crystal; space group; method; estimated energy of the first Ce³⁺ 4f–5d absorption band [eV]
Li2SrO2; P-3m1; r2SCAN+U ΔSCF, scaled to measurement; 2.73
CaMgW2O8; P-4n2; r2SCAN+U ΔSCF, scaled to measurement; 3.78
LiSr4B3N6; Im-3m; PBEsol ΔSCF, scaled to measurement; 2.79
barium hexafluorosilicate (BaSiF6); F-43m; r2SCAN+U ΔSCF, scaled to measurement; 5.36
BaLuHO2; P3221; r2SCAN+U ΔSCF, scaled to measurement; 2.39
ordered K1.2Li0.8BaMgH6; R-3m; r2SCAN+U ΔSCF, scaled to measurement; 1.98